Task: estimate the r2SCAN meta-GGA result for Cu$_6$Ni$_4$Pt$_4$Sb$_5$ [I$\bar{4}$].
Answer: volume 15 Å3/atom

Q: What does PET-OMat-S (machine-learned potential) give for Sc4CSeS2 [P-1] (-2.4% biaxial strain in the (001) plane)?
A: The volume is 17 Å3/atom.

Task: estimate the r2SCAN+U+rVV10 result for Br$_4$I$_2$MnRb$_2$ [I4/mmm].
Answer: volume 33 Å3/atom

Q: What does r2SCAN+D4 give for CaO2 [Pa-3]?
A: The volume is 13 Å3/atom.

Task: estimate the r2SCAN+U result for monoclinic CuMgAs2O7 [P2_1/c].
Answer: volume 12 Å3/atom

Task: estimate the PET-OMat-S (machine-learned potential) result for CoSrZn$_6$ [P4/mmm].
Answer: volume 19 Å3/atom

Q: What does AM05 give for CeClMoO$_4$ [Pc]?
A: The volume is 15 Å3/atom.
Experiment gives it a volume of 15.71 Å³/atom (297 K, diffraction).

Task: estimate the optB88-vdW result for Mg3Sc3Au2 [P-62m].
Answer: volume 21 Å3/atom